First-principles data

Crystal, Symmetry, Case, Method, Average volume per atom [Å³ per atom], measured
wolframite-type MgMoO4, -, -2.4% biaxial strain in the (001) plane, r2SCAN meta-GGA, 11, "unstrained MgMoO4 (C2/m): volume 13.23 Å³/atom (293 K, diffraction)"
Au2 Ge1 Mn1, Pmma, -, r2SCAN meta-GGA, 18, -
O15 P4 Si1 Y2, P2_12_12, -, r2SCAN meta-GGA, 14, -
B1 Cl2 Cs1 O3 Zn2, R32, -1.5% biaxial strain in the (0001) plane, SevenNet-0 (machine-learned potential), 24, -
Mo1 O6 Si1 Sr1, Pc, -, r2SCAN meta-GGA, 14, -
Sc6Zr3S2O, C2/m, -, r²SCAN+D3(BJ), 20, -
Cu2 Si1 Te3, Cc, -, DFT (PBEsol), 25, -
N2 O1 Sr3 Zn1, P4/mmm, -, r2SCAN meta-GGA, 18, -
Al1 B1 Ga1 Sb3, Imm2, -, DFT-LDA, 24, -
A15 Ta, -, -, SevenNet-l3i5 (machine-learned potential), 19, "Ta (P-421m): volume 18.44 Å³/atom (295 K, diffraction)"
Fe1 Si2 Y1, Cmcm, -, r2SCAN meta-GGA, 17, -
Br4 Cs1 Cu2 Li1, I222, +1% uniaxial strain along [100], DFT (PBEsol), 31, -
Ge2 Ni2 Y1, P4/nmm, -, DFT (PBEsol), 15, -
ordered SnS0.25Te0.75, R-3m, -, DFT-LDA, 28, -
HfZrTiTeO5, P1, -, BEEF-vdW, 19, -
ordered Sc0.5Al0.5N, R3m, -2% biaxial strain in the (11-20) plane, CHGNet 0.3.0 (machine-learned potential), 12, -